DFT results

According to r2SCAN meta-GGA, cubic HfZrFeRh (space group F-43m, cubic) has a mean Bader charge (Hf) of 1.42 e, a mean Bader charge (Zr) of 1.46 e, a mean Bader charge (Fe) of -0.98 e and a mean Bader charge (Rh) of -1.90 e.

At the r2SCAN+rVV10 level, the lithium zinc nitride (110)/rubidium hexachloroplumbate (110) interface shows a work of separation of 1.15 J/m² and a shortest distance across of 2.28 Å.

According to r2SCAN shifted to the HSE06 gap, monoclinic Ca4ErO(BO3)3 (space group Cm, monoclinic) has a refractive index at 589 nm (at 19° from c) of 1.71, a refractive index at 589 nm (along b) of 1.73 and a refractive index at 589 nm (at 30° from a) of 1.74.

At the r2SCAN meta-GGA level, rhombohedral Al5PSb4 (space group R3m, rhombohedral) shows a mean electron mass of 0.18 electron masses.

At the r2SCAN meta-GGA level, tetragonal Sr2Ga5Ge3 (space group P-4m2, tetragonal) (remark: metallic, and in good metals electrons carry most of the heat) shows a bulk over shear modulus of 2.54, a longitudinal sound speed of 3.90 km/s, a transverse sound speed of 1.98 km/s, a mean sound speed of 2.22 km/s, a Debye temperature of 237 K and a minimum lattice thermal conductivity of 0.56 W/(m K).

According to r2SCAN+U+rVV10, monoclinic FeSn2O2Cl2 (space group C2/m, monoclinic) has a gap slope with pressure of -98.0 meV/GPa, a theoretical gap slope with log volume of 2.78 eV, a theoretical least direct gap slope with log volume of 0.28 eV, a log moment slope with log volume of 0.02 and a hydrostatic bulk modulus of 28.4 GPa.

At the SevenNet-l3i5 (machine-learned potential) level, cubic Y3ScS4 (space group Pm-3m, cubic) shows a bulk modulus of 96 GPa.

According to DFT (PBEsol), the (110) surface of HfAgCuIn (space group F-43m) (11.5 Å film) has a surface energy of 1.42 J/m².

According to r2SCAN meta-GGA, a pair made of a zinc monovacancy and a zinc monovacancy in ZnO (zinc(II) oxide) (remark: the host may rearrange around v_Zn–v_Zn(-1)) has a binding energy (positive if they attract) (v_Zn(-1) + v_Zn(0) → v_Zn–v_Zn(-1)) of 0.10 eV.

At the r2SCAN + SOC level, monoclinic BaSe3 (barium triselenide) (space group Pc, monoclinic) shows a r2SCAN gap with the coupling of 0.93 eV. Experiment gives BaSe3 (P-421m) a band gap of 1.6 eV (powder, optical absorption edge).

According to HSE06 hybrid DFT, triclinic Na15Sn4ReO18F2 (space group P-1, triclinic) has a theoretical least direct gap of 3.90 eV and a theoretical band gap with spin-orbit coupling of 3.76 eV.

According to HSE06 hybrid DFT, MgHgS2 (space group P-4m2) has a lattice thermal conductivity in its best direction at 300 K by the Boltzmann equation in HSE06 of 4.11 W/(m K).

At the r2SCAN+U level, monoclinic Ho2NiB4O10 (space group P2_1/c, monoclinic) shows a rms displacement along one axis at 0 K (Ho) of 0.028 Å, a rms displacement along one axis at 0 K (Ni) of 0.037 Å, a rms displacement along one axis at 0 K (B) of 0.048 Å and a rms displacement along one axis at 0 K (O) of 0.048 Å.

According to HSE03, the neutral hydrogen interstitial in cubic Ca6ZrSe8 (space group Fm-3m, cubic) (30 atoms/cell) (remark: doubtful) has a net spin moment of the cell of 0.500 μB and a largest spin moment on one atom of 0.107 μB.

According to r2SCAN meta-GGA, MnCo5Ga2 (space group I4/mmm) has an electrons per atom (filled shells, Ga 4p) of 2.6 and a band centre from the Fermi level (filled shells, Ga 4p) of -4.36 eV.

According to r2SCAN meta-GGA, cubic SnSiF6 (space group Fm-3m, cubic) has a nearest neighbours (Si–F) of 1.70 Å and a nearest neighbours (Sn–F) of 2.40 Å.

According to HSE06 hybrid DFT, MgCdGe2P4 (space group I-4) (on the lattice of MgCdSi2P4) has a theoretical band gap of 1.99 eV.

According to r2SCAN+rVV10, amorphous arsenic-tellurium-selenium (26 at.% As, 33 at.% Te and 41 at.% Se) (remark: a learned potential made the glass; its conductivities tend to be high) has a Cahill-Pohl minimum thermal conductivity at 300 K of 0.24 W/(m K), a Cahill-Pohl minimum thermal conductivity at high temperature of 0.24 W/(m K), a longitudinal speed of sound of 2.13 km/s and a transverse speed of sound of 1.12 km/s.

According to r2SCAN meta-GGA, L12 MgAg3 (space group Pm-3m) has a states at the Fermi level of 0.28 per eV per atom.

According to r2SCAN+rVV10 with HSE06 band edges, an antimony-on-bismuth antisite defect in rhombohedral BiSb3Te6 (space group R-3m, rhombohedral) (Δμ at the growth limit of lowest defect ΔH_f) has a formation energy with Fermi level in mid gap of -0.06 eV.

At the r2SCAN meta-GGA level, the orthorhombic BaSnGe (0 1 1) surface (space group Pnma, orthorhombic) shows a surface energy of 0.44 J/m².

According to dielectric-dependent PBE0, the 4H-SiC–Ta0.7Al0.3O2.2 interface (remark: a learned potential made the glass) has a theoretical insulator gap of 6.086 eV.

At the r2SCAN+rVV10 level, tetragonal Cs3Sn2Cl7 (space group I4/mmm, tetragonal) shows a theoretical least direct gap with spin-orbit coupling of 1.15 eV.

According to r2SCAN meta-GGA, tetragonal ScGeO (space group P4/nmm, tetragonal) has a field gradient Vzz (Sc) of 2.48 ×10²¹ V/m², a field gradient's asymmetry (Sc) of 0.00, a quadrupole coupling size (Sc) of 13.2 MHz, a highest NQR line (Sc) of 2.83 MHz, a field gradient Vzz (Ge) of -10.7 ×10²¹ V/m² and a field gradient's asymmetry (Ge) of 0.00.